r2SCAN gives the (11-20) facet of HfNiP (hafnium nickel phosphide) (P6_3/mmc, No. 194) (film thickness 5.5 Å) a computed electronic band gap of 0.00 eV.
HSE06 gives Pd6Sr3As4P2 (Immm, No. 71) a computed electronic band gap of 0.00 eV.
HSEsol predicts that Ti3S2O4 (C2/m) has a computed electronic band gap of 2.21 eV.
r2SCAN gives Y2ZrGaN (yttrium zirconium gallium nitride) (P4/mmm, No. 123) a computed electronic band gap of 0.00 eV.
HSE06 predicts that inverse spinel SnMg2O4 (Imma, No. 74) has a computed electronic band gap of 4.48 eV.
GW (G0W0@LDA) predicts that ZnCd2S2Se (P3m1, No. 156) has a computed electronic band gap of 1.14 eV.
HISS gives CH6BF4N3 (R3m) (at 4 GPa) a computed electronic band gap of 8.17 eV. Measurements on CH6BF4N3 (R3m) at ambient pressure find an optical gap of 6.42 eV (UV transmission cut-off edge).
vdW-DF3-opt2 predicts that ordered W0.5Mo0.5Ge2 (Cmmm, No. 65) has a computed electronic band gap of 0.00 eV.
HSE06 gives the Mg-Ag compound MgAg3 (P6_3/mmc, No. 194) (in the unit cell of PdAg3) a computed electronic band gap of 0.00 eV.
PBEsol gives InZr3N2 (indium zirconium nitride) (P6_3/mmc, No. 194) a computed electronic band gap of 0.00 eV.
PBEsol gives gamma-PbCsI3 a computed electronic band gap of 1.62 eV.
HSE06 predicts that FeCoSi (Pnma) (+2.4% biaxial strain in the (010) plane, other dimensions held) has a computed electronic band gap of 0.00 eV.
HSE06 predicts that LiK2GeBr5 (Cmc2_1, No. 36) has a computed electronic band gap of 3.21 eV.
r2SCAN predicts that the Hf-Co-Cu compound Hf8Co3Cu (C222, No. 21) has a computed electronic band gap of 0.00 eV.
r2SCAN predicts that the Nb-Fe compound NbFe3 (Fm-3m, No. 225) has a computed electronic band gap of 0.00 eV.
SCAN+rVV10 gives Mg2HgZnS4 (magnesium mercury zinc sulfide) (I-42m, No. 121) a computed electronic band gap of 2.13 eV.
HSE06 gives the Sc-Au-Ga compound ScAuGa (P-6m2, No. 187) a computed electronic band gap of 0.00 eV.
r2SCAN predicts that NaAgZrSe3 (sodium silver zirconium selenide) (P2_1/m, No. 11) has a computed electronic band gap of 0.68 eV.
HSE06 gives rock-salt AmO a computed electronic band gap of 0.00 eV.
HSE06 predicts that the Rh-Ni-Mg-In compound Rh2Ni2Mg3In (Fmmm, No. 69) has a computed electronic band gap of 0.00 eV.
HSE06 gives half-Heusler InLiGe (F-43m, No. 216) a computed electronic band gap of 0.12 eV.
HSE06 gives monoclinic GeP (C2/m, No. 12) a computed electronic band gap of 1.11 eV. In experiments on it, the band gap is 0.9 eV.
PBEsol+DMFT predicts that the Nb-Co-Al-Ga compound Nb2Co4AlGa (P4/mmm, No. 123) (periodic 1/1 multilayer) has a computed electronic band gap of 0.00 eV.
HSE06 predicts that La3AgO6 (lanthanum silver oxide) (P2/m, No. 10) (in the unit cell of La3CuO6) has a computed electronic band gap of 2.50 eV.
HSE06 gives the (1 1 0) facet of Zn-Al compound Zn3Al (P4/mmm, No. 123) (film thickness 11.8 Å) a computed electronic band gap of 0.00 eV.
LDA gives Sc3S2 (R-3m) (+2.25% shear strain between [11-20] and [0001]) a computed electronic band gap of 0.00 eV.
HSE06 predicts that NpCe2N2Se2 (C2/m, No. 12) has a computed electronic band gap of 0.93 eV.
B1WC predicts that Ge2SSeTe2 (P2, No. 3) has a computed electronic band gap of 1.12 eV.
optPBE-vdW predicts that Mg2NiPd (Fm-3m) (on the lattice of Mg2NiCu) has a computed electronic band gap of 0.00 eV.
RS-DDH predicts that XeC2O4F2 (C2/m, No. 12) (at 1.5 GPa) has a computed electronic band gap of 6.94 eV.
HSE06 predicts that K2Ac2Zr3O10 (I4/mmm) has a computed electronic band gap of 4.94 eV.
HSE06 gives the (10-10) surface of CaAuAl (P-62m) (18.5 Å film) a computed electronic band gap of 0.00 eV.